Simulation summary

r2SCAN meta-GGA gives electron self-trapping in monoclinic AlNbO$_4$ an E$_{trap}$ of 0.38 eV, a level depth from the CBM (E$_{CBM}$ − E) of 1.20 eV, a lattice distortion energy of 0.82 eV and a hopping barrier of 0.15 eV.
r²SCAN+U gives Tl2FeSbO6 in P1 a density of states at the Fermi energy including spin-orbit interaction of 0.19 per eV per atom.
r²SCAN+rVV10 predicts that a film of Pd(111) on hexagonal MoS$_2$(0001) (remark: this method failed a lab check: work of separation) has a work of separation (WoS) of 1.39 J m⁻².
r²SCAN+rVV10 gives a film of SrMg(100) on MoN(10$\bar{1}$0) a work of separation (WoS) of 2.17 J m⁻², a shortest interfacial contact distance of 2.16 angstrom and a ΔΦ (SrMg relative to MoN) of -1.06 eV.
r²SCAN+rVV10 shifted to the HSE06 gap gives AgIn3P2Te2 in P-4m2 a calculated absorption onset energy minus bandgap of 0.05 eV, an optical absorption edge at 10 μm⁻¹ (direct transitions only) of 2.41 eV, a linear absorption coefficient (direct transitions, 589 nm) of 9.0 per μm and a η$_{max}$ of an ideal 0.5 μm thick solar cell (direct transitions only) of 22.3 %.
r²SCAN+U gives TmCoO3 in Pnma a root mean square displacement (RMSD) of Tm along the crystallographic a axis at 298 K of 0.055 angstrom, a √⟨u_b²⟩ of Tm at 298 K of 0.060 angstrom, a root-mean-square displacement of thulium along the c axis at 298 K of 0.061 angstrom, a root mean square displacement (RMSD) of Co along the crystallographic a axis at 298 K of 0.049 angstrom, a √⟨u_b²⟩ of Co at 298 K of 0.048 angstrom and a root-mean-square displacement of cobalt along the c axis at 298 K of 0.050 angstrom.
r²SCAN+rVV10 predicts that Ca2YTe3 in Immm has a ΔH$_f$ of -1.78 eV per atom.
r²SCAN with spin–orbit coupling predicts that positive charge carriers (holes) in cubic SrTiO$_3$ in Pm$\bar{3}$m has a S (600 K, doping 1e+18 cm⁻³) of 802 μV K⁻¹, a S (600 K, doping 1e+19 cm⁻³) of 604 μV K⁻¹, a S (600 K, doping 1e+20 cm⁻³) of 406 μV K⁻¹ and a S (600 K, doping 1e+21 cm⁻³) of 213 μV K⁻¹.
r2SCAN meta-GGA predicts that Ba$_2$SrBiO$_5$ in Cmc2$_1$ has a bulk modulus B$_0$ of 71 GPa.
r2SCAN meta-GGA gives LaPdAuSn in P-6m2 a wavelength of the dip in reflectivity of 450 nm and a reflectivity at the dip of 35 %.
HSE06 hybrid DFT predicts that BaCa2VF8 in P2/m has a max. abs. magnetic moment per V atom (within atomic spheres) of 2.34 μ_B.
r2SCAN meta-GGA gives Ca$_2$PdGa$_5$ in Cmcm an ε$_2$ at 3 eV excluding the intraband (Drude) term of 14 and an ε$_2$ at 5 eV excluding the intraband (Drude) term of 5.3.
r2SCAN meta-GGA gives NiAs-type CoAs a volume per atom of 13.5 Å³ per atom. In experiments on CoAs (Cmcm), the volume is 13.43 Å³/atom (diffraction).
r²SCAN+rVV10 gives a 1T-ZrSe$_2$(0001) slab (Se termination above Zr) a surface energy of 0.16 J m⁻².
DFT (PBEsol) predicts that MgZrGa$_6$ in C2/m (C2/m-ordered) has a N(E) within ~0.4 eV of E$_F$ of 0.378 states/eV per atom and a configurational energy (P4/mmm ordering taken as zero) of -0.903 meV atom⁻¹.
r2SCAN meta-GGA predicts that Zr$_2$Ta$_3$Ru in P6$_3$/mmc (remark: metallic, and in good metals electrons carry most of the heat) has a Pugh's ratio B/G of 2.38, a speed of longitudinal sound waves of 4.85 km/s, a sound velocity v$_T$ (shear mode) of 2.52 km/s, an average acoustic velocity of 2.82 km/s, a Debye temperature of 313 K and a glass limit of κ$_{lat}$ of 0.77 W/m-K.
r²SCAN+U predicts that LiCuCoF$_6$ in P4$_2$nm has an energy above the convex hull of 9 meV atom⁻¹ and a mass density of 4.24 g/cm^3.
r2SCAN meta-GGA gives La$_6$IrAg$_5$ in Cmmm a plasma frequency of 3.46 eV, a root-mean-square Fermi velocity of 3.75 ×10⁵ m/s, a λ × ρ$_0$ of 16.5 ×10⁻¹⁶ Ω m², a lowest Drude plasma frequency of 2.92 eV, a ħω_p (max) of 3.83 eV and a ρ × λ (best axis) of 13.9 ×10⁻¹⁶ Ω m².
r2SCAN meta-GGA gives HfGaSb in P4/nmm a calculated E$_g$ of 0.00 eV.
HSE12 predicts that MgScTa in P3m1 has a lowest zone-center optical phonon frequency (negative if imaginary) of 113.8 cm^-1.
r²SCAN with spin–orbit coupling gives ZrRhPt$_6$ in P4/mmm a total spin magnetisation (μ₀M_spin) of 0.18 T.
DD-RSH-CAM gives a boron-on-silicon substitution (B$_{Si}$) in SiSe$_2$ in I$\bar{4}$2d (remark: further charges may be stable) a (0/−) defect level above the top of the valence band of 0.86 eV and a (0/−) defect level below the bottom of the conduction band of 2.84 eV.
HSE06 hybrid DFT gives Na$_2$PtH$_4$ in I4/mmm a calculated E$_g$ of 3.22 eV.
r²SCAN+rVV10 gives Cu$_2$SnTe$_3$ in Imm2 a Pugh's ratio B/G of 2.34, a speed of longitudinal sound waves of 3.72 km/s, a sound velocity v$_T$ (shear mode) of 1.94 km/s, an average acoustic velocity of 2.17 km/s, a Debye temperature of 212 K and a glass limit of κ$_{lat}$ of 0.46 W/m-K.